Computed values

Calculations on HfSiSe (P4/nmm) with PET-OMAD-S (machine-learned potential) yield a lowest optical phonon at the zone centre (negative if imaginary) of 91.23 cm⁻¹, a mean linear thermal expansion coefficient at 300 K of 9.578 10⁻⁶/K, a mean Grüneisen parameter at 300 K of 1.506, a heat capacity at constant pressure at 300 K of 69.57 J/(mol K) and an entropy at 298.15 K of 89.22 J/(mol K).

Calculations on LuAlO3 perovskite with r2SCAN, quasi-harmonic to first order, at constant pressure, with the electrons' part, if any yield a heat capacity at constant pressure at 300 K by r2SCAN of 91.5 J/(mol K).

Calculations on ScB2C2 (P4/mbm) with PET-OMAD-S (machine-learned potential) yield a lowest optical phonon at the zone centre (negative if imaginary) of 167.6 cm⁻¹, a mean linear thermal expansion coefficient at 300 K of 6.414 10⁻⁶/K, a mean Grüneisen parameter at 300 K of 1.139, a heat capacity at constant pressure at 300 K of 71.95 J/(mol K) and an entropy at 298.15 K of 59.30 J/(mol K).

Calculations on beta1-Ni3Si with PBEsol yield a lowest optical phonon at the zone centre (negative if imaginary) of 208.9 cm⁻¹, a mean linear thermal expansion coefficient at 300 K of 10.70 10⁻⁶/K, a mean Grüneisen parameter at 300 K of 2.112, a heat capacity at constant pressure at 300 K of 92.44 J/(mol K) and an entropy at 298.15 K of 100.76 J/(mol K). As measured, Ni3Si (Pm-3m) has a linear thermal expansion coefficient of 9 10⁻⁶/K (293 to 643 K).

With PET-OMAD-S (machine-learned potential), we obtain for NaCl-type LiH (remark: doubtful) a mean linear thermal expansion coefficient at 300 K of 11.06 10⁻⁶/K, a mean Grüneisen parameter at 300 K of 0.445, a heat capacity at constant pressure at 300 K of 27.58 J/(mol K) and an entropy at 298.15 K of 18.636 J/(mol K). Experiment gives it a linear thermal expansion coefficient of 34.8 10⁻⁶/K (298 K), a heat capacity of 27.9 J/(mol K) (298.15 K) and a standard entropy of 20 J/(mol K) (298.15 K).

With PET-OMAD, anharmonic (SCPH), at 300 K (on a structure that the potential relaxed and DFT didn't), we obtain for Li2TlInO4 (I-4m2) (temperature: 300) a volume at 300 K by SCPH in a learned potential of 11.74 Å³ per atom and a vibrational entropy at 300 K by SCPH in a learned potential of 189.6 J/(mol K).

Calculations on HgAu2Se2 (C2/m) with r2SCAN+rVV10, harmonic, at constant volume yield a harmonic heat capacity at 298 K by r2SCAN of 120.0 J/(mol K).

Calculations on AlN (F-43m) with PET-OMAD-S (machine-learned potential) yield a mean linear thermal expansion coefficient at 300 K of 3.201 10⁻⁶/K, a mean Grüneisen parameter at 300 K of 0.765, a heat capacity at constant pressure at 300 K of 30.90 J/(mol K) and an entropy at 298.15 K of 21.14 J/(mol K). Experimentally, AlN (P63mc) has a linear thermal expansion coefficient of 5.7 10⁻⁶/K (approximate design value), a heat capacity of 30.2 J/(mol K) (300 K, tabulated as constant-volume specific heat) and a standard entropy of 20.17 J/(mol K) (298.15 K).

With PBEsol, we obtain for Mg2NiAgSb2 (P-4m2) a mean linear thermal expansion coefficient at 300 K of 14.41 10⁻⁶/K, a mean Grüneisen parameter at 300 K of 1.716, a heat capacity at constant pressure at 300 K of 146.22 J/(mol K) and an entropy at 298.15 K of 207.60 J/(mol K).

Calculations on Li2PtGa (F-43m) with PET-OMAD-S (machine-learned potential) yield a lowest optical phonon at the zone centre (negative if imaginary) of 153.5 cm⁻¹, a mean linear thermal expansion coefficient at 300 K of 16.64 10⁻⁶/K, a mean Grüneisen parameter at 300 K of 1.608, a heat capacity at constant pressure at 300 K of 89.36 J/(mol K) and an entropy at 298.15 K of 114.24 J/(mol K).

Calculations on CaZn (Cmcm) with PBEsol, harmonic yield a ratio of the lowest phonon gap's upper edge to its lower (1 if there is no gap) by PBEsol of 1, a zero-point energy by PBEsol of 22.7 meV per atom, a vibrational entropy at 298 K by PBEsol of 80.2 J/(mol K) and a harmonic heat capacity at 298 K by PBEsol of 48.4 J/(mol K). Experimentally, CaZn (Cmcm) has a standard entropy of 66.6 J/(mol K) (δ, 298 K).

Calculations on InN (at 3 GPa) with PBEsol yield a lowest optical phonon at the zone centre (negative if imaginary) of 81.82 cm⁻¹, a mean linear thermal expansion coefficient at 300 K of 3.088 10⁻⁶/K, a thermal expansion coefficient across the c axis at 300 K of 3.171 10⁻⁶/K, a thermal expansion coefficient along the c axis at 300 K of 2.924 10⁻⁶/K, a mean Grüneisen parameter at 300 K of 0.649 and a heat capacity at constant pressure at 300 K of 38.82 J/(mol K). Experimentally, InN (P63mc) at ambient pressure has a linear thermal expansion coefficient of 3.83 10⁻⁶/K (in the basal plane, 300 K) and a linear thermal expansion coefficient of 2.9 10⁻⁶/K (along c). Experimentally, InN (wurtzite, P63mc) at ambient pressure has a linear thermal expansion coefficient of 3.8 10⁻⁶/K (298 K) and a heat capacity of 41.8 J/(mol K) (300 K).

Calculations on MgTiSe3 (R-3) with PET-OMAD-S (machine-learned potential) yield a lowest optical phonon at the zone centre (negative if imaginary) of 68.45 cm⁻¹, a mean linear thermal expansion coefficient at 300 K of 14.26 10⁻⁶/K, a mean Grüneisen parameter at 300 K of 1.459, a heat capacity at constant pressure at 300 K of 120.30 J/(mol K) and an entropy at 298.15 K of 179.25 J/(mol K).

With PBEsol, we obtain for hexagonal TiB2 an entropy at 298.15 K of 27.117 J/(mol K). In the lab, TiB2 (P6/mmm) shows a standard entropy of 28.5 J/(mol K) (298.15 K).

Calculations on TaMoN (P4/nmm) with PBEsol yield a lowest optical phonon at the zone centre (negative if imaginary) of 111.4 cm⁻¹, a mean linear thermal expansion coefficient at 300 K of 5.010 10⁻⁶/K, a mean Grüneisen parameter at 300 K of 1.768, a heat capacity at constant pressure at 300 K of 61.83 J/(mol K) and an entropy at 298.15 K of 67.80 J/(mol K).

With PET-OMAD-S (machine-learned potential), we obtain for Nb (at 6 GPa) a mean linear thermal expansion coefficient at 300 K of 8.403 10⁻⁶/K, a mean Grüneisen parameter at 300 K of 1.807, a heat capacity at constant pressure at 300 K of 24.20 J/(mol K) and an entropy at 298.15 K of 35.75 J/(mol K). Experimentally, Nb (Im-3m) at ambient pressure has a Grüneisen parameter of 1.68 (at normal volume (V/V0 = 1)), a heat capacity of 24.6 J/(mol K) (298.15 K, evaluated compilation) and a standard entropy of 37 J/(mol K). Experimentally, Nb (bcc, Im-3m) at ambient pressure has a linear thermal expansion coefficient of 7.1 10⁻⁶/K (291 to 373 K).

With LDA, we obtain for CaCl2 (Fm-3m) a lowest optical phonon at the zone centre (negative if imaginary) of 176.4 cm⁻¹, a mean linear thermal expansion coefficient at 300 K of 21.86 10⁻⁶/K, a mean Grüneisen parameter at 300 K of 1.946, a heat capacity at constant pressure at 300 K of 73.56 J/(mol K) and an entropy at 298.15 K of 100.89 J/(mol K). As measured, CaCl2 (Pnnm) has a linear thermal expansion coefficient of 22.3 10⁻⁶/K (300 to 463 K) and a heat capacity of 72.9 J/(mol K) (single crystal, 298 K). As measured, CaCl2 (hydrophilite, Pnnm) has a standard entropy of 104.6 J/(mol K) (298.15 K).

Calculations on Ta2TiC3 (Immm) with PET-OMAD-S (machine-learned potential) yield a lowest optical phonon at the zone centre (negative if imaginary) of 133.2 cm⁻¹, a mean linear thermal expansion coefficient at 300 K of 6.124 10⁻⁶/K, a mean Grüneisen parameter at 300 K of 1.827, a heat capacity at constant pressure at 300 K of 108.96 J/(mol K) and an entropy at 298.15 K of 113.04 J/(mol K).

With PBEsol, harmonic, at constant volume, we obtain for LiSnF3 (P6_3mc) a harmonic heat capacity at 298 K by PBEsol of 110.0 J/(mol K).

With r2SCAN, quasi-harmonic to first order, at constant pressure, with the electrons' part, if any, we obtain for LaFe4P12 (Im-3) a heat capacity at constant pressure at 300 K by r2SCAN of 362 J/(mol K).

With r2SCAN, quasi-harmonic to first order, at constant pressure, with the electrons' part, if any, we obtain for MgRuB (Fddd) a heat capacity at constant pressure at 300 K by r2SCAN of 61.5 J/(mol K).

With PET-OMAD, quasi-harmonic to first order, at constant pressure (on a structure that the potential relaxed and DFT didn't), we obtain for Na4CaBi2 (R3m) a heat capacity at constant pressure at 300 K by a learned potential of 172.9 J/(mol K).

With PBEsol, we obtain for rock-salt BaS (Fm-3m) a mean linear thermal expansion coefficient at 300 K of 12.93 10⁻⁶/K, a mean Grüneisen parameter at 300 K of 1.437, a heat capacity at constant pressure at 300 K of 48.86 J/(mol K) and an entropy at 298.15 K of 78.84 J/(mol K). In experiments on BaS (Fm-3m), the linear thermal expansion coefficient is 12 10⁻⁶/K (cubic, 298 to 1273 K), the heat capacity is 11.8 cal/(mol K) (293 K) and the standard entropy is 78.2 J/(mol K) (cubic, 298 K).

With PET-OMAD-S (machine-learned potential), we obtain for MgZnTe2 (P3m1) an entropy at 298.15 K of 162.08 J/(mol K).